orthorhombic CH4P2S in P2_12_12 (pressurized to 0.5 GPa) was studied in rVV10, where its mean atomic volume equals 14 Å^3/atom.
tetragonal Mo5Si3 in I4/mcm was studied in OFR2, where its mean atomic volume equals 14 Å^3/atom. When it is measured, the volume is 14.17 Å³/atom (diffraction).
La2Pd3PtP4 in P-4m2 was studied in r2SCAN, where its mean atomic volume equals 18 Å^3/atom.
monoclinic Cs2RbInF4 in P2/m was studied in PBEsol, where its mean atomic volume equals 24 Å^3/atom.
Within PET-MAD-S 1.6 (machine-learned potential), rhombohedral NaNCO in R-3 is found to have a mean atomic volume of 18 Å^3/atom.
monoclinic La2Cr2C3 in C2/m was studied in r2SCAN, where its mean atomic volume equals 15 Å^3/atom.
La5Ni2In in I4/mcm was studied in r2SCAN, where its mean atomic volume equals 28 Å^3/atom.
Within r2SCAN, monoclinic Sc8PtSn2 in C2/m is found to have a mean atomic volume of 23 Å^3/atom.
Within r2SCAN, tetragonal CoNi2InB in P4/mmm is found to have a mean atomic volume of 12 Å^3/atom.
Cs2PtBr2Cl4 in I4/mmm was studied in r2SCAN+rVV10, where its mean atomic volume equals 30 Å^3/atom.
Within LDA, orthorhombic MoCo2B4 in Immm is found to have a mean atomic volume of 8 Å^3/atom. In the lab, it shows a volume of 8.34 Å³/atom (diffraction).
cubic Fe3Ir in Pm-3n was studied in SevenNet-0 (machine-learned potential), where its mean atomic volume equals 13 Å^3/atom.